DFT results

monoclinic Sc$_2$GeSiO$_7$ (#8) by rigid-ion Morse (force field) -> lowest optical phonon at the zone centre (negative if imaginary) 108.2 cm⁻¹
MoTe2, sheet by r²SCAN -> lowest optical phonon at the zone centre (negative if imaginary) 117.6 cm⁻¹
antifluorite Mg2Sn (Fm-3m), at 3 GPa by revPBE -> lowest optical phonon at the zone centre (negative if imaginary) 215.8 cm⁻¹
Ti3Al (P63/mmc), -0.75% biaxial strain in the (0001) plane by EAM (force field) -> lowest optical phonon at the zone centre (negative if imaginary) 136.6 cm⁻¹
InAlO3 (R3m) by GGA-PBE -> lowest optical phonon at the zone centre (negative if imaginary) 176.8 cm⁻¹
hcp Cd, +4.5% shear strain between [0001] and [11-20] by GGA-PBEsol -> lowest optical phonon at the zone centre (negative if imaginary) 37.21 cm⁻¹, electron-phonon coupling constant λ 0.498, electrons' mean free path at 300 K 14.26 nm; vs experiment: unstrained Cd (P63/mmc): electron–phonon coupling constant 0.4 (recommended thermodynamic lambda)
trigonal TaNb$_2$C$_3$ (#164) by PET-OMat-S (machine-learned potential) -> lowest optical phonon at the zone centre (negative if imaginary) 94.28 cm⁻¹
trigonal WMoCAl (#156) by MACE-MPA-0 (machine-learned potential) -> lowest optical phonon at the zone centre (negative if imaginary) 100.1 cm⁻¹
alpha-MoB$_2$ (#191), at 5 GPa by LDA -> lowest optical phonon at the zone centre (negative if imaginary) 307.1 cm⁻¹
TaRuRhCu (P4mm) by GGA-PBEsol -> lowest optical phonon at the zone centre (negative if imaginary) 115.2 cm⁻¹
TaMoN (P3m1) by GGA-PBEsol -> lowest optical phonon at the zone centre (negative if imaginary) 104.8 cm⁻¹, resistivity from phonons at 300 K (in the basal plane) 37.38 μΩ cm, resistivity from phonons at 300 K (along c) 26.31 μΩ cm, electron-phonon coupling constant λ 1.322, electrons' mean free path at 300 K 2.197 nm
TaNb (P4/nmm) by PET-OMAD-S (machine-learned potential) -> lowest optical phonon at the zone centre (negative if imaginary) 97.08 cm⁻¹
cubic Ta$_3$Si (#223), on the lattice of V3Si by GGA-PBEsol -> lowest optical phonon at the zone centre (negative if imaginary) 117.9 cm⁻¹, electron-phonon coupling constant λ 0.564, electrons' mean free path at 300 K 4.354 nm
Ca2AsCl (R-3m) by PBEsol+D3 -> lowest optical phonon at the zone centre (negative if imaginary) 106.6 cm⁻¹
zinc-blende BN, +2.4% uniaxial strain along [110] by GGA-PBEsol -> lowest optical phonon at the zone centre (negative if imaginary) 989.2 cm⁻¹, mean lattice thermal conductivity at 300 K 772.9 W/(m K), mean lattice thermal conductivity at 300 K with a single isotope of each element 1623 W/(m K); vs experiment: unstrained BN (zincblende, F-43m): thermal conductivity 7.6 W/(cm K) (298 K)
trigonal PtRh (#164) by r²SCAN -> lowest optical phonon at the zone centre (negative if imaginary) 34.78 cm⁻¹
In3PAs2 (Pmm2), -2% biaxial strain in the (001) plane by r²SCAN -> lowest optical phonon at the zone centre (negative if imaginary) 39.49 cm⁻¹
rhombohedral Ba$_2$CuO$_2$Cl (#166) by AM05 -> lowest optical phonon at the zone centre (negative if imaginary) 44.68 cm⁻¹
IrNiSi (F-43m) by GGA-PBE -> lowest optical phonon at the zone centre (negative if imaginary) 182.7 cm⁻¹
β-ZrNCl, at 6 GPa by PBE+D3(BJ) -> lowest optical phonon at the zone centre (negative if imaginary) 136.5 cm⁻¹, mean lattice thermal conductivity at 300 K 15.44 W/(m K), lattice thermal conductivity across the c axis at 300 K 20.62 W/(m K), lattice thermal conductivity along the c axis at 300 K 5.074 W/(m K), mean lattice thermal conductivity at 300 K with a single isotope of each element 16.57 W/(m K)
L10 AuCu, +1.5% biaxial strain in the (001) plane by PET-OMat-S (machine-learned potential) -> lowest optical phonon at the zone centre (negative if imaginary) 153.6 cm⁻¹
trigonal IrRhAg$_2$ (#156) by r²SCAN -> lowest optical phonon at the zone centre (negative if imaginary) 53.30 cm⁻¹
NbC (P-6m2) by optB88-vdW -> lowest optical phonon at the zone centre (negative if imaginary) 464.1 cm⁻¹
tetragonal TiMoN$_2$ (#123) by r²SCAN -> lowest optical phonon at the zone centre (negative if imaginary) -238.9 cm⁻¹
trigonal NiCuAl (#156) by r²SCAN -> lowest optical phonon at the zone centre (negative if imaginary) 109.3 cm⁻¹, resistivity from phonons at 300 K (in the basal plane) 8.874 μΩ cm, resistivity from phonons at 300 K (along c) 6.218 μΩ cm, electron-phonon coupling constant λ 0.227, electrons' mean free path at 300 K 11.92 nm
L12 Ni3Ge (Pm-3m), at 12 GPa by SevenNet-0 (machine-learned potential) -> lowest optical phonon at the zone centre (negative if imaginary) 157.6 cm⁻¹
CdCl2-type CdBr$_2$, at 2 GPa by PBE+D3(BJ) -> lowest optical phonon at the zone centre (negative if imaginary) 84.71 cm⁻¹, mean lattice thermal conductivity at 300 K 2.262 W/(m K), lattice thermal conductivity across the c axis at 300 K 2.641 W/(m K), mean lattice thermal conductivity at 300 K with a single isotope of each element 2.272 W/(m K)
trigonal InAuPdSb (#156) by PET-OMat-S (machine-learned potential) -> lowest optical phonon at the zone centre (negative if imaginary) 63.91 cm⁻¹
tetragonal YGaN$_2$ (#115) by LDA -> lowest optical phonon at the zone centre (negative if imaginary) 162.1 cm⁻¹
ceria (CeO2) (Fm-3m), at 6 GPa by GGA-PBEsol -> lowest optical phonon at the zone centre (negative if imaginary) 303.5 cm⁻¹, mean electronic relative permittivity 7.711, long-wavelength refractive index (mean over directions) 2.777, birefringence (extraordinary less ordinary index) 0.000; vs experiment: CeO2 (Fm-3m) at ambient pressure: electronic permittivity 5.31 (single crystal, transmissivity and reflectivity), refractive index 2.4
trigonal ZnSiN$_2$ (#156) by PET-OMAD-S+D3(BJ) (machine-learned potential) -> lowest optical phonon at the zone centre (negative if imaginary) 172.8 cm⁻¹
D022 TiAl3 (I4/mmm) by PET-OMat-S (machine-learned potential) -> lowest optical phonon at the zone centre (negative if imaginary) 200.1 cm⁻¹